First-principles data

Crystal  Space group  Method  Remark  Result  expt.
Sr4CoAu  P4/mmm  PBEsol+DMFT  -  γ_el 9.708 mJ/(mol K²)  -
Sr2Pd3  Immm  r²SCAN  -  E_hull 20 meV atom⁻¹; atomisation energy per atom 3.80 eV/atom; density of states at the Fermi level 0.32 per eV per atom; band value of the electronic specific heat coefficient 3.75 mJ/(mol K²); density 7.04 g/cm3  -
hcp lead (Pb)  -  r²SCAN  -  E_hull 16 meV atom⁻¹; atomisation energy per atom 2.80 eV/atom; density of states at the Fermi level 0.52 per eV per atom; band value of the electronic specific heat coefficient 1.21 mJ/(mol K²); density 11.12 g/cm3; spin-orbit-corrected formation energy per atom 0.009 eV/atom  Pb (Fm-3m): cohesive energy = 2.03 eV per atom (298 K); Pb (cubic close-packed, Fm-3m): density = 11.3 g/cm³; Pb (fcc, Fm-3m): Sommerfeld coefficient = 3 mJ/(mol K²)
RhZnGa  Pmmm  r²SCAN  -  E_hull 28 meV atom⁻¹; atomisation energy per atom 3.76 eV/atom; density of states at the Fermi level 0.27 per eV per atom; band value of the electronic specific heat coefficient 1.92 mJ/(mol K²); density 7.91 g/cm3  -
MgAl2B6  R-3m  GGA-PBEsol  -  mean linear thermal expansivity at 300 K 8.441 ppm/K; average Grüneisen parameter at 300 K 1.507; isobaric heat capacity at 300 K 141.84 J/(mol K); S(298.15 K) 99.36 J/(mol K)  -
LuNiAl2  Cmcm  r²SCAN  -  phonon contribution to the entropy (T = 50 K) 9.6 J/(mol K); phonon contribution to the entropy (T = 100 K) 34.0 J/(mol K); phonon contribution to the entropy (T = 200 K) 80.8 J/(mol K); phonon contribution to the entropy (T = 298 K) 115.2 J/(mol K); phonon contribution to the entropy (T = 600 K) 181.6 J/(mol K); phonon contribution to the entropy (T = 1000 K) 231.6 J/(mol K)  -
YSc3S6  P21/m  r²SCAN  -  phonon contribution to the entropy (T = 50 K) 15 J/(mol K); phonon contribution to the entropy (T = 100 K) 67 J/(mol K); phonon contribution to the entropy (T = 200 K) 181 J/(mol K); phonon contribution to the entropy (T = 298 K) 266 J/(mol K); phonon contribution to the entropy (T = 600 K) 431 J/(mol K); phonon contribution to the entropy (T = 1000 K) 557 J/(mol K)  -
LaTe3 (lanthanum tritelluride)  Cmcm  r2SCAN+rVV10  -  E_hull 0.0 meV atom⁻¹; atomisation energy per atom 4.19 eV/atom; density of states at the Fermi level 0.20 per eV per atom; band value of the electronic specific heat coefficient 1.84 mJ/(mol K²); density 6.70 g/cm3; spin-orbit-corrected formation energy per atom -1.251 eV/atom  Sommerfeld coefficient = 1.1 mJ/(mol K²) (with the Fermi surface partly gapped by charge-density waves, from 1.9 to 3.7 K, from the heat capacity, on a single crystal), density = 6.88 g/cm³ (orthorhombic (pseudotetragonal))
amorphous Ge32As13Se55  -  r2SCAN+rVV10  a learned potential made the glass  lattice vibrational entropy at 300 K 4.77 k_B per atom; ZPVE 27.8 meV atom⁻¹  -
Ti4AuPN2  P-6m2  r²SCAN  -  E_hull 81 meV atom⁻¹; atomisation energy per atom 5.78 eV/atom; density of states at the Fermi level 0.29 per eV per atom; band value of the electronic specific heat coefficient 5.52 mJ/(mol K²); density 7.29 g/cm3; spin-orbit-corrected formation energy per atom -1.396 eV/atom  -
La2Au6Al3  R-3c  r²SCAN  -  E_hull 0.0 meV atom⁻¹; atomisation energy per atom 4.35 eV/atom; density of states at the Fermi level 0.50 per eV per atom; band value of the electronic specific heat coefficient 13.0 mJ/(mol K²); density 11.49 g/cm3; spin-orbit-corrected formation energy per atom -0.817 eV/atom  -
MnInHfS3  Cmcm  r²SCAN  -  constant-volume heat capacity (Cv, 50 K) 52.2 J/(mol K); constant-volume heat capacity (Cv, 100 K) 91.8 J/(mol K); constant-volume heat capacity (Cv, 200 K) 127.8 J/(mol K); constant-volume heat capacity (Cv, 298 K) 138.6 J/(mol K); constant-volume heat capacity (Cv, 600 K) 147.0 J/(mol K); constant-volume heat capacity (Cv, 1000 K) 148.8 J/(mol K)  -